Simulation summary

fcc Cu, Ag_Cu defect, 1 in every 27 substituted / PBE (remark: doubtful: it includes the strain energy of another functional's geometry) / substitution energy E_sub 0.5 eV
Fe2Pt3Pd3 (P4mm) / PBE / a 3.897 angstrom / unit-cell parameter c 7.797 angstrom / density 14.25 g/cm^3 / average nearest-neighbor distance 2.749 angstrom / shortest Pd nearest-neighbour distance 2.748 angstrom / longest center-to-vertex distance in the Pd coordination polyhedron 2.762 angstrom
CsCl-type FeTi / PBEsol / a 2.913 angstrom / density 6.969 g/cm^3 / average nearest-neighbor distance 2.523 angstrom / average bond length from Fe to its 8 closest atoms 2.523 angstrom [measured: a = 2.976 Å (bcc), density 6.5 g/cm³ (298 K, as-cast)]
γ-VH2 (Fm-3m, no. 225), -0.5% (001) biaxial strain / r2SCAN / mean density of states in a window of roughly ±0.2 eV centred on EF 0.456 states/eV per atom / ⟨vF⟩ 3.561 10⁵ m/s / unscreened plasma energy averaged over polarisation directions 5.168 eV / ħω_p,ab 5.130 eV / c-axis Drude plasma frequency 5.242 eV / bulk resistivity × MFP, directional mean 7.068 10⁻¹⁶ Ω m²
Lu4AgC2I (P-6m2, no. 187) / r2SCAN+rVV10 / net magnetic moment μ 0.1 Bohr magnetons per atom
rocksalt RbCl / PBE+D3(BJ) / cell volume per atom 36 Å3/atom [measured: volume 35.63 Å³/atom (diffraction)]
B6Se (R-3m) / r2SCAN+rVV10 / ΔEf -0.1 eV per atom
ZrO2 (P42/nmc), +1% uniaxial strain along [001], other dimensions held / HSE06@PBE / calculated band-gap energy 6.1 eV [measured: unstrained ZrO2 (tetragonal, P42/nmc): band gap 5.8 eV]